{"compound": "ZnCs₂S₂", "space_group": "Ibam", "method": "r2SCAN+rVV10", "V_zz(Cs) [×10²¹ V/m²]": -5.49, "cesium electric field gradient (EFG) asymmetry parameter": 0.41, "size of the Cs NMR quadrupolar coupling C_Q [MHz]": 0.456, "maximum cesium nuclear quadrupole resonance (NQR) frequency [MHz]": 0.096, "V_zz(Zn) [×10²¹ V/m²]": -1.86, "zinc electric field gradient (EFG) asymmetry parameter": 0.35}
{"compound": "MgPdPt2O6", "space_group": "Cmmm", "system": "Pd on Mg's site", "method": "HSE06 hybrid DFT", "(0/+) charge transition level above the VBM [eV]": 0.56, "(0/+) charge transition level below the CBM [eV]": 1.61, "(-/0) charge transition level above the VBM [eV]": 2.02, "(-/0) charge transition level below the CBM [eV]": 0.15}
{"compound": "AlGaZnNi", "space_group": "F4̄3m", "method": "SevenNet-l3i5 (machine-learned potential)", "remark": "without LO-TO splitting", "highest Γ-point phonon frequency [1/cm]": 250}
{"compound": "MoMgO₄", "space_group": "I4₁/amd", "method": "HSE06 hybrid DFT", "ion-clamped dielectric constant": 3.29, "refractive index n": 1.81, "optical birefringence": 0.039, "below-bandgap Fresnel reflectance": 0.084, "α_e [Å³ per formula unit]": 7.76, "experiment": "MoMgO4 (C2/m): refractive index 1.82 (powder, at 589 nm, least principal value, grain immersion in white light)"}
{"compound": "CuPt₃Rh₂", "space_group": "P4/mmm", "method": "r2SCAN meta-GGA", "Fermi-level density of states [per eV per atom]": 1.12}
{"compound": "CaCsPS₄", "space_group": "P2₁/m", "method": "r2SCAN+rVV10", "Cs 5p orbital occupancy per atom": 6.0, "centroid of the occupied Cs 5p PDOS (E_VBM = 0) [eV]": -7.49, "P 3p orbital occupancy per atom": 2.8, "S 3p orbital occupancy per atom": 4.8, "centroid of the occupied S 3p PDOS (E_VBM = 0) [eV]": -1.91}
{"compound": "Yb₂O₆S", "space_group": "C2/c", "method": "r2SCAN meta-GGA", "Yb 5d orbital occupancy per atom": 1.2, "centroid of the occupied Yb 5d PDOS (E_VBM = 0) [eV]": -3.37, "Yb 4f orbital occupancy per atom": 13.1, "centroid of the occupied Yb 4f PDOS (E_VBM = 0) [eV]": -1.61, "S 3p orbital occupancy per atom": 1.2, "centroid of the occupied S 3p PDOS (E_VBM = 0) [eV]": -7.59}
{"compound": "Bi₅La₄Sr", "space_group": "Immm", "method": "r2SCAN+rVV10", "absorption cross section per unit volume of a small sphere in water from 400 to 700 nm [μm²/μm³]": 12, "absorption cross section per unit volume of a small sphere in water from 700 to 1350 nm [μm²/μm³]": 8.1}